Simulation summary

- Ni2HfSe3 (P21/m): HSE06 size of the largest magnetic moment inside any nickel atomic sphere 0.88 Bohr magnetons
- Cs2NbCl5F (I4mm): HSE06 size of the largest magnetic moment inside any niobium atomic sphere 0.42 Bohr magnetons
- LiCeTiO4 (P4/nmm): HSE06 size of the largest magnetic moment inside any cerium atomic sphere 0.94 Bohr magnetons
- ScHfV2O6 (P1): HSE06 size of the largest magnetic moment inside any vanadium atomic sphere 2.13 Bohr magnetons
- CrBr2Cl (C2/m): HSE06 size of the largest magnetic moment inside any chromium atomic sphere 2.82 Bohr magnetons
- Ta3W(PO4)6 (R3): HSE06 size of the largest magnetic moment inside any tungsten atomic sphere 1.48 Bohr magnetons
- NaTlNiCl6 (P-31c): HSE06 size of the largest magnetic moment inside any nickel atomic sphere 1.70 Bohr magnetons
- Fe3(BO3)2 (Pnnm): HSE06 size of the largest magnetic moment inside any iron atomic sphere 3.50 Bohr magnetons
- Sr3Mn2TaO9 (P-3m1): HSE06 size of the largest magnetic moment inside any manganese atomic sphere 3.01 Bohr magnetons, size of the largest magnetic moment inside any oxygen atomic sphere 0.13 Bohr magnetons
- Tl2MoCl6 (I4/mmm): HSE06 size of the largest magnetic moment inside any molybdenum atomic sphere 1.37 Bohr magnetons
- Mn4O3F5 (Imm2): HSE06 size of the largest magnetic moment inside any manganese atomic sphere 3.81 Bohr magnetons
- Co2(PO4)Cl (C2/c): HSE06 size of the largest magnetic moment inside any cobalt atomic sphere 2.62 Bohr magnetons
- K2CoBr5 (I4mm): HSE06 size of the largest magnetic moment inside any cobalt atomic sphere 2.28 Bohr magnetons
- ZnMo2O4 (P-1): HSE06 size of the largest magnetic moment inside any molybdenum atomic sphere 1.65 Bohr magnetons
- CuNiP2O7 (C2): HSE06 size of the largest magnetic moment inside any nickel atomic sphere 1.73 Bohr magnetons, size of the largest magnetic moment inside any copper atomic sphere 0.80 Bohr magnetons
- BaPbCu2F8 (I422): HSE06 size of the largest magnetic moment inside any copper atomic sphere 0.81 Bohr magnetons
- KUTiO5 (C2/c): HSE06 size of the largest magnetic moment inside any uranium atomic sphere 0.88 Bohr magnetons
- Ti2V2O7 (P1): HSE06 size of the largest magnetic moment inside any vanadium atomic sphere 1.42 Bohr magnetons, size of the largest magnetic moment inside any oxygen atomic sphere 0.13 Bohr magnetons
- CrSiO2 (P2/c): HSE06 size of the largest magnetic moment inside any chromium atomic sphere 2.42 Bohr magnetons
- Rb2PbCuF6 (I4/m): HSE06 size of the largest magnetic moment inside any copper atomic sphere 0.82 Bohr magnetons
- BaSrBiFeO6 (F-43m): HSE06 size of the largest magnetic moment inside any iron atomic sphere 3.98 Bohr magnetons
- Ca2CoPoO6 (P2_1/c): HSE06 size of the largest magnetic moment inside any cobalt atomic sphere 2.61 Bohr magnetons
- CaCuF4 (I4_1/a): HSE06 size of the largest magnetic moment inside any copper atomic sphere 0.82 Bohr magnetons
- PaHTeI (R3m): HSE06 size of the largest magnetic moment inside any protactinium atomic sphere 0.81 Bohr magnetons
- KNiCl3 (P6_3/mmc): HSE06 size of the largest magnetic moment inside any nickel atomic sphere 1.68 Bohr magnetons
- Sr11Os4O24 (C2/c): HSE06 size of the largest magnetic moment inside any osmium atomic sphere 0.88 Bohr magnetons
- Sr2AsN2 (C2/m): HSE06 size of the largest magnetic moment inside any nitrogen atomic sphere 0.15 Bohr magnetons
- α-MnSO4: HSE06 size of the largest magnetic moment inside any manganese atomic sphere 4.25 Bohr magnetons [measured: ordered moment 4.8 μB (for Mn, 4.2 K, neutron powder diffraction)]
- CsAg5Cl8 (P-1): HSE06 size of the largest magnetic moment inside any silver atomic sphere 0.31 Bohr magnetons, size of the largest magnetic moment inside any chlorine atomic sphere 0.14 Bohr magnetons
- LiEuUF8 (I-4): HSE06 size of the largest magnetic moment inside any europium atomic sphere 5.88 Bohr magnetons, size of the largest magnetic moment inside any uranium atomic sphere 1.68 Bohr magnetons
- BaAgCu2Cl6 (P-1): HSE06 size of the largest magnetic moment inside any copper atomic sphere 0.55 Bohr magnetons
- NiU2O6 (P321): HSE06 size of the largest magnetic moment inside any nickel atomic sphere 1.71 Bohr magnetons, size of the largest magnetic moment inside any uranium atomic sphere 0.92 Bohr magnetons